Simulation summary

When MgGeO3 (R-3) is measured, the volume is 9.67 Å³/atom (diffraction). According to first-order quasi-harmonic phonons in HSE06 (with r²SCAN's k-mesh correction), ilmenite-type MgGeO3 [R-3] has a HSE06 volume at 300 K including vibrational effects of 9.79 Å3/atom and a degree of cancellation of the positive part of the thermal expansion by negative-γ phonon modes at 300 K with the HSE06 hybrid functional of 0.00 %.